Comparing methods with experiment: Young's modulus

Ti5Si4 (P41212)
- calculated, r2SCAN meta-GGA: 250 GPa
- calculated, DFT (PBEsol): 251 GPa
- measured: 241 GPa (polycrystal, nanoindentation at 50 mN)

B1 CsF
- calculated, r2SCAN meta-GGA: 28.13 GPa
- calculated, DFT-LDA: 32.27 GPa
- calculated, PBE+SOC: 30.62 GPa
- calculated, DFT (PBE): 24.83 GPa
- calculated, PBE0: 26.2 GPa
- measured: 25.41 GPa (NaCl structure, polycrystal, 298 K, Voigt-Reuss-Hill average of single-crystal constants, from single-crystal elastic constants)

orthorhombic WB
- calculated, r2SCAN meta-GGA: 525 GPa
- calculated, PET-OMAD-S (machine-learned potential): 445.8 GPa
- calculated, DFT (PBE): 480 GPa
- calculated, DFT (PBEsol): 514 GPa
- measured: 608 GPa (β, orthorhombic Bf CrB-type)

C40 NbSi2
- calculated, DFT-LDA: 362 GPa
- calculated, PET-OMat-S (machine-learned potential): 297.5 GPa
- calculated, DFT (PBEsol): 354 GPa
- calculated, r2SCAN meta-GGA: 357 GPa
- calculated, MACE-MPA-0 (machine-learned potential): 338.3 GPa
- measured: 362.8 GPa (single crystal, resonant ultrasound spectroscopy)
- measured: 362 GPa

rhombohedral Sb (R-3m)
- calculated, r2SCAN meta-GGA: 59 GPa
- calculated, PBE0: 64.8 GPa
- calculated, vdW-DF3-opt2: 66.4 GPa
- calculated, DFT-LDA: 71.95 GPa
- calculated, DFT (PBEsol): 72.07 GPa
- measured: 78 GPa (293 K)
- measured: 75.8 GPa

rutile MgF2 (P42/mnm)
- calculated, DFT (PBE): 125 GPa
- calculated, DFT-LDA: 138 GPa
- calculated, PBE0: 137.6 GPa
- calculated, DFT (PBEsol): 129.8 GPa
- calculated, HSE06 hybrid DFT: 137.8 GPa
- measured: 117 GPa (tetragonal, ceramic)
- measured: 138.5 GPa (tetragonal)
- measured: 114 GPa (polycrystal, hot-pressed)

hcp Sc
- calculated, DFT (PBEsol): 86.01 GPa
- calculated, PBE0: 106 GPa
- calculated, r2SCANh: 101 GPa
- calculated, DFT (PBE): 79.77 GPa
- calculated, r2SCAN meta-GGA: 74.66 GPa
- measured: 79 GPa
- measured: 74.4 GPa (CRC handbook value)
- measured: 75.2 GPa (α, hcp, 300 K)

D023 ZrAl3 (I4/mmm)
- calculated, r2SCAN meta-GGA: 214 GPa
- calculated, PET-OMat-S (machine-learned potential): 182.2 GPa
- calculated, DFT (PBE): 198.5 GPa
- measured: 196 GPa (tetragonal)
- measured: 200 GPa (295 K, Berkovich nanoindentation)

Te (P3121)
- calculated, r2SCAN meta-GGA: 27.54 GPa
- calculated, DFT (PBEsol): 57.58 GPa
- calculated, PET-MAD-S 1.6 (machine-learned potential): 21.02 GPa
- calculated, DFT (PBE): 66.47 GPa
- calculated, DFT-LDA: 62.33 GPa
- measured: 43 GPa (trigonal)
- measured: 41.3 GPa
- measured: 41 GPa

CaCu5-type LaNi5
- calculated, vdW-DF2: 116 GPa
- calculated, HSEsol: 152 GPa
- calculated, DFT (PBE): 154 GPa
- calculated, r2SCAN+D4: 169 GPa
- calculated, r2SCAN meta-GGA: 164 GPa
- measured: 162.8 GPa (0 K, resonant ultrasound)

hexagonal WC (P-6m2)
- calculated, PBE0: 780 GPa
- calculated, DFT (PBEsol): 715 GPa
- calculated, DFT (PBE): 679 GPa
- calculated, PET-MAD-S 1.6 (machine-learned potential): 576.5 GPa
- calculated, r2SCAN meta-GGA: 715 GPa
- measured: 695 GPa
- measured: 669 GPa (ceramic, 298 K, self-bonded sintered compact)
- measured: 696 GPa (simple hexagonal)

EuAgSb (P63/mmc)
- calculated, r2SCAN+rVV10: 81.3 GPa
- calculated, r2SCAN meta-GGA: 76 GPa
- measured: 75.5 GPa (hexagonal, Ag site fully occupied, ceramic, ultrasonic sound velocities)